{"compound": "CoSi₂Sn₂", "space_group": "C2/m, no. 12", "method": "MACE-MPA-0 (machine-learned potential)", "remark": "without LO-TO splitting", "highest-frequency Γ mode without LO–TO splitting [cm-1]": 334}
{"compound": "Mn3Pt", "space_group": "P63/mmc", "method": "HSE12s", "remark": "doubtful: a missing or small moment may come from starting with too little spin, or none; without LO-TO splitting", "highest-frequency Γ mode without LO–TO splitting [cm-1]": 341}
{"compound": "MgZnSeS", "space_group": "P1", "method": "DFT (PBEsol)", "remark": "without LO-TO splitting", "highest-frequency Γ mode without LO–TO splitting [cm-1]": 349}
{"compound": "BaK₂NpO₅", "space_group": "Immm, no. 71", "method": "r2SCAN meta-GGA", "remark": "has imaginary modes; without LO-TO splitting", "highest-frequency Γ mode without LO–TO splitting [cm-1]": 674}
{"compound": "Au2CuAl", "space_group": "Fm-3m", "method": "r2SCAN meta-GGA", "remark": "without LO-TO splitting", "highest-frequency Γ mode without LO–TO splitting [cm-1]": 221}
{"compound": "AgBi₃Se₆", "space_group": "P1̄, no. 2", "method": "r2SCAN meta-GGA", "remark": "without LO-TO splitting", "highest-frequency Γ mode without LO–TO splitting [cm-1]": 228}
{"compound": "AsGa₄N₂P", "space_group": "Pm, no. 6", "method": "PET-OMAD-S (machine-learned potential)", "remark": "without LO-TO splitting", "highest-frequency Γ mode without LO–TO splitting [cm-1]": 559}
{"compound": "Mg3Ni3MnO8", "space_group": "R-3m", "method": "r2SCAN+U", "remark": "without LO-TO splitting", "highest-frequency Γ mode without LO–TO splitting [cm-1]": 608}
{"compound": "AgO₃V", "space_group": "P2₁/m, no. 11", "method": "r2SCAN meta-GGA", "remark": "without LO-TO splitting", "highest-frequency Γ mode without LO–TO splitting [cm-1]": 897, "experiment": "AgO3V (C2/c): highest zone-centre phonon 930 cm⁻¹ (powder, ATR-FTIR)"}
{"compound": "CdO₆Zn₅", "space_group": "Pmm2, no. 25", "method": "r2SCAN meta-GGA", "remark": "without LO-TO splitting", "highest-frequency Γ mode without LO–TO splitting [cm-1]": 551}
{"compound": "GaPS₂SeTe", "space_group": "P1, no. 1", "system": "same cell size and shape as AlPS₂TeSe", "method": "r2SCAN meta-GGA", "remark": "without LO-TO splitting", "highest-frequency Γ mode without LO–TO splitting [cm-1]": 508}
{"compound": "Pb4GaTaO8", "space_group": "Cmmm", "method": "MACE-MPA-0 (machine-learned potential)", "remark": "without LO-TO splitting", "highest-frequency Γ mode without LO–TO splitting [cm-1]": 757}
{"compound": "Ga₂O₆Sr₃", "space_group": "I4/mmm, no. 139", "method": "r2SCAN meta-GGA", "remark": "without LO-TO splitting", "highest-frequency Γ mode without LO–TO splitting [cm-1]": 651}
{"compound": "L21 Cu₂InSc", "method": "HSE06 hybrid DFT", "remark": "without LO-TO splitting", "highest-frequency Γ mode without LO–TO splitting [cm-1]": 233}
{"compound": "GeMg₃N", "space_group": "Pm3̄m, no. 221", "method": "HSE06 hybrid DFT", "remark": "without LO-TO splitting", "highest-frequency Γ mode without LO–TO splitting [cm-1]": 520}
{"compound": "Fe₅Te₄", "space_group": "I4/m, no. 87", "method": "MACE-MPA-0 (machine-learned potential)", "remark": "without LO-TO splitting", "highest-frequency Γ mode without LO–TO splitting [cm-1]": 201}